InAlCr₂O₆ (R3, No. 146) | r2SCAN+U | Curie temperature 47 K | mean field temperature 67 K | Curie Weiss temperature 67 K | magnon bandwidth 24 meV | spin wave stiffness 25 meV Å² | exchange stiffness 0.58 pJ/m
Y₂PdGeSi (C2/m, No. 12) | r²SCAN | Curie temperature 137 K | mean field temperature 221 K | Curie Weiss temperature 221 K | magnon bandwidth 301 meV
RuIrF₆ (R3̄, No. 148) | r²SCAN | Curie temperature 3.0 K | mean field temperature 3.6 K | Curie Weiss temperature 3.6 K | magnon bandwidth 3.8 meV | spin wave stiffness 15 meV Å² | exchange stiffness 0.06 pJ/m
orthorhombic YMnO3 (Pnma) | r2SCAN+U | Curie temperature 103 K | mean field temperature 162 K | Curie Weiss temperature 162 K | magnon bandwidth 44 meV | spin wave stiffness 38 meV Å² | exchange stiffness 1.1 pJ/m; vs experimental value: Curie-Weiss temperature = -4 K (orthorhombic perovskite, powder, fit above 100 K, Curie-Weiss fit); YMnO3 (P63cm): highest magnon energy = 16 meV (roughly, at 7 K, by inelastic neutron scattering, on a single crystal); YMnO3 (hexagonal, P63cm): Curie temperature = 43 K (highly strained regions of oxygen-deficient film on Al2O3, coexisting with antiferromagnetic phase, SQUID magnetometry)
Cr3TeO8 (P63mc) | r2SCAN+U | Curie temperature 51 K | mean field temperature 590 K | Curie Weiss temperature 590 K | magnon bandwidth 182 meV | spin wave stiffness 23 meV Å² | exchange stiffness 0.55 pJ/m
CsTl₂MnBr₆ (P2₁/c, No. 14) | r2SCAN+U+rVV10 | Curie temperature 29 K | mean field temperature 38 K | Curie Weiss temperature 38 K | magnon bandwidth 9.5 meV | spin wave stiffness 48 meV Å² | exchange stiffness 0.22 pJ/m
SrCaNi₄ (F4̄3m, No. 216) | r²SCAN | Curie temperature 61 K | mean field temperature 67 K | Curie Weiss temperature 67 K | magnon bandwidth 270 meV
Ta₂VRu (Fm3̄m, No. 225) | r²SCAN | Curie temperature 366 K | mean field temperature 438 K | Curie Weiss temperature 438 K | magnon bandwidth 361 meV